DFT results

Within GFN1-xTB (tight binding), Be5STe4 in R3m (remark: without LO-TO splitting) is found to have a highest Γ-point phonon frequency of 664 cm-1. CCTO (CaCu3Ti4O12) was studied in r2SCAN meta-GGA, where its frequency of the uppermost O NQR line equals 0.566 MHz. the CaCoF4 (0 0 1) surface in I41/a (8.2 Å film) was studied in HSE06 hybrid DFT, where its surface electron affinity (EA) equals 2.19 eV. Within r2SCAN+rVV10, C4H9CaCl2N3O11 in P-1 is found to have a H 1s electron count per atom (filled states) of 0.5, an occupied H 1s band center relative to the valence band maximum of -7.06 eV, a Cl 3p electron count per atom (filled states) of 1.4 and an occupied Cl 3p band center relative to the valence band maximum of -8.32 eV. Within r2SCAN meta-GGA, CaMgPd2In4 in Amm2 is found to have a CIE 1976 lightness of 81, an a* (CIELAB colour) of 0.00, a b* of 1 and a chroma (C*ab) of 1. Within r2SCAN+U, Cr(SO4)2 in P1 is found to have a distance to the convex hull of 79 meV/atom and a density ρ of 2.88 g/cm^3. Within r2SCAN+rVV10, the hexagonal Re(0001)/rhombohedral Sb2Te3(0001) interface (remark: this method failed a lab check: work of separation) is found to have an interfacial work of separation of 1.64 J m⁻². The (111) surface of ScZnGa2 in P4/mmm was studied in DFT-LDA, where its workfunction equals 4.34 eV. Within r2SCAN meta-GGA, UNi4P2 in P42/mnm is found to have a worst-axis ρ0λ of 25.3 ×10⁻¹⁶ Ω m². A substitutional vanadium impurity at the magnesium site in MgZnSeS in P3m1 was studied in r2SCAN with HSE06 band edges, where its unpaired-spin count for q = +2 equals 1, its unpaired-spin count for q = +1 equals 2 and its unpaired-spin count for q = 0 equals 3. Cu2SeS3 in Pm was studied in r2SCAN meta-GGA, where its visible light transmittance of a 10 nm film equals 77 %, its width of the photon-energy range with hyperbolic dispersion equals 0.00 eV and its avg. Im ε_inter for λ from 800 to 2500 nm equals 10. C6H20Br2N2O2 in P-1 was studied in r2SCAN+rVV10, where its closest H–O contact distance equals 0.98 Å, its closest H–N contact distance equals 1.06 Å, its closest C–H contact distance equals 1.09 Å and its closest H–Br contact distance equals 2.27 Å. Zn(NH2)F in I4mm was studied in r2SCAN, of the electrons alone, at long wavelengths, where its refractive index anisotropy (Δn) equals 0.044 and its RI equals 1.534. The (001) surface of NbPt2Pd6 in C2/m (17.7 Å film) was studied in DFT (PBEsol), where its surface energy equals 1.81 J m⁻². orthorhombic perovskite SrZrO3 in Pnma (+1.2% uniaxial strain along [100]) was studied in r2SCAN meta-GGA, where its volume equals 14.0 Å^3/atom. As measured, unstrained SrZrO3 (Pnma) has a volume of 13.79 Å³/atom (diffraction). Within MACE-MPA-0 (machine-learned potential), Hg2Al in P63mc is found to have a lowest optical phonon frequency at Γ (imaginary shown as negative) of 42.36 cm-1. Within r2SCAN meta-GGA, Mg5SSe4 in Immm (at 8 GPa) (remark: without LO-TO splitting) is found to have a highest Γ-point phonon frequency of 354 cm-1. YMgZn in Pnma was studied in r2SCAN meta-GGA, where its real part of the dielectric function at 633 nm equals 0.92 and its imaginary relative permittivity (2nk) at 633 nm equals 14. The neutral bismuth vacancy in a sheet of Bi2Sb2S3Te3 (20-atom cell) was studied in r2SCAN+rVV10, where its computed max. energy gap near EF equals 0.909 eV and its computed energy gap between occupied and unoccupied states equals 0.000 eV. Within r2SCAN+rVV10, Rh(111)/1L-ZrNCl is found to have a Wad (unrelaxed) of 0.474 J m⁻², an interfacial separation d_int of 2.84 Å, a WF of the contact of 5.21 eV and a shift of the vacuum level caused by the 2D overlayer of -0.467 eV. cubic Y2O3(110) deposited on rhombohedral CaCN2(01-12) was studied in r2SCAN+rVV10 with HSE06 band edges, where its valence-band edge of Y2O3 above that of CaCN2 equals -1.58 eV and its conduction-band edge of Y2O3 above that of CaCN2 equals -0.75 eV. Within DFT (PBEsol), SrPt2SiAl in I-4m2 is found to have a lowest optical phonon frequency at Γ (imaginary shown as negative) of 95.59 cm-1, a phonon contribution to the basal-plane electrical resistivity at room temperature of 12.82 μΩ·cm, a ρc (phonon-limited, 300 K) of 45.22 μΩ·cm, an electron-phonon mass enhancement parameter λ of 0.468 and a 300 K electron mean free path of 7.232 nm. Within r2SCAN meta-GGA, Zr2AuZn in P4/mmm is found to have an imaginary part of the interband dielectric function at 3 eV of 10 and an imaginary part of the interband dielectric function at 5 eV of 7.9. Na2AgPdO4 in P2/m was studied in HSE06 hybrid DFT, where its computed energy band gap equals 1.85 eV.